Simulation summary

SSeSnSr (space group P4mm), gap: own, wavelength: 589, thickness: 500 by r2SCAN with independent particles and r2SCAN+rVV10's gap, at long wavelengths => zero-frequency IPA refractive index n(0) 4.04, independent-particle birefringence Δn in the long-wavelength limit 1.576
NbS3 (space group P2_1/m) by r2SCAN+rVV10 => energy cost of exfoliation per unit area (ΔE_exf) 25.2 meV/Å²
KAgBeF4 (space group I-4) by r2SCAN+rVV10 => enthalpy of formation -2.69 eV/atom
Rb2PtSb2 (space group Cmcm) by hybrid DFT (HSE06) => calculated band gap 1.20 eV
BOsW (space group Fddd), no spin by DFT (r2SCAN) => cell volume per atom 11.7 A^3/atom
KLi2P (space group Pmmn) by hybrid DFT (HSE06) => calculated band gap 1.69 eV
As3CsMn3Sr (space group P4/nmm) by r2SCAN+rVV10 => calculated direct band gap 0.80 eV
AlSb3Ti2 (space group P-4m2) by linear response in PBEsol => electron-phonon coupling parameter λel-ph 0.30
Po2Ru (space group Pbcn) by r2SCAN+rVV10 => cell volume per atom 25.7 A^3/atom
ClHg (space group P2_1/c) by r2SCAN+rVV10 => cell volume per atom 26.2 A^3/atom; vs experiment: ClHg (I4/mmm): volume 27.35 Å³/atom (diffraction)
ZnTiN2 (space group Pmc21) by r2SCAN+rVV10 => net magnetic moment μ 0.00 Bohr magnetons per atom
half-Heusler MgPtSb (space group F-43m) by DFT (PBEsol) => bulk elastic modulus 102 GPa
LiS8Sb5 (space group P-1) by DFT (r2SCAN) => clamped-ion dielectric permittivity ε(∞) 9.98
FeNiPt2 (space group P4/mmm) by r2SCAN+rVV10 => volumetric mass density 15.66 g/cm³, decomposition energy (negative if stable) -24 meV/atom, cohesive energy 5.82 eV/atom, density of states at the Fermi energy 0.54 per eV per atom; vs experiment: density 15.39 g/cm³ (ferronickelplatinum)
F4Ge (space group I-43m) by r2SCAN, with polar phonons by Feynman's polaron => large-polaron mass m_pol (electrons) 1.387 m_e
CSi2Sn (space group Fmm2), +1% uniaxial strain along [001] by DFT (PBEsol) => Hill-averaged shear modulus GH 52.38 GPa, VRH-averaged elastic modulus E 133.2 GPa, energy relative to the unstrained structure 0.770 meV/atom, uniaxial stress σ (positive in tension) 1.422 GPa, Poisson's ratio νH in the Hill approximation 0.271, aggregate compressional wave velocity VP 6.332 km s⁻¹